Computed values

Within DFT (r2SCAN), cubic AlZnIrLi in F-43m is found to have a bulk resistivity at room temperature of 6.6 μΩ cm.
hexagonal TiAl in P6_3/mmc was studied in DFT (r2SCAN), where its bulk resistivity at room temperature equals 34.9 μΩ cm. As measured, TiAl (phase not stated) has a resistivity of 48.5 μΩ cm (fused sample).
hexagonal ZrHfN2 in P6_3/mmc was studied in DFT (PBEsol), where its bulk resistivity at room temperature equals 23.1 μΩ cm.
Within DFT (PBEsol), Rb in Im-3m is found to have a bulk resistivity at room temperature of 14.0 μΩ cm. In experiments on Rb (Im-3m), the resistivity is 12.5 μΩ cm (bcc, 293 K).
Within DFT (r2SCAN), rock-salt HfN in Fm-3m is found to have a bulk resistivity at room temperature of 15.8 μΩ cm. When HfN (Fm-3m) is measured, the resistivity is 33 μΩ cm (fcc).
Within DFT (PBEsol), tetragonal Cu4RbTeS2 in P4/mmm is found to have a bulk resistivity at room temperature of 35.6 μΩ cm.
Within DFT (PBEsol), hexagonal TiB2 (+2.4% uniaxial strain along [1-100]) is found to have a bulk resistivity at room temperature of 6.9 μΩ cm. Measurements on unstrained TiB2 (P6/mmm) find a resistivity of 9 μΩ cm (298 K, probably sintered sample).
Within DFT (r2SCAN), AlB2-type HfB2 (-2.4% uniaxial strain along [0001]) is found to have a bulk resistivity at room temperature of 4.9 μΩ cm. Experiment gives unstrained HfB2 (P6/mmm) a resistivity of 10 μΩ cm.
Within DFT (r2SCAN), rhombohedral Y2CCl in R-3m is found to have a bulk resistivity at room temperature of 35.0 μΩ cm.
hexagonal SnCu2In in P-6m2 was studied in DFT (PBEsol), where its bulk resistivity at room temperature equals 5.9 μΩ cm.
hexagonal PdSe in P6_3/mmc was studied in DFT (PBEsol), where its bulk resistivity at room temperature equals 37.5 μΩ cm.
Within DFT (PBEsol), tetragonal Cu2Sc in I4/mmm is found to have a bulk resistivity at room temperature of 12.0 μΩ cm.
Within DFT (r2SCAN), hexagonal TiHfN2 in P-6m2 is found to have a bulk resistivity at room temperature of 24.2 μΩ cm.
Within DFT (PBEsol), hexagonal Ir3Mo in P-6m2 is found to have a bulk resistivity at room temperature of 13.2 μΩ cm.
Within DFT (r2SCAN), Hf in Fm-3m is found to have a bulk resistivity at room temperature of 30.2 μΩ cm. Experiment gives Hf (hcp, P63/mmc) a resistivity of 35.1 μΩ cm (298 K).
Within DFT (PBEsol), CrB-type NbB is found to have a bulk resistivity at room temperature of 9.0 μΩ cm. In the lab, it shows a resistivity of 64.5 μΩ cm (293 K, compiled value from a 1956 measurement).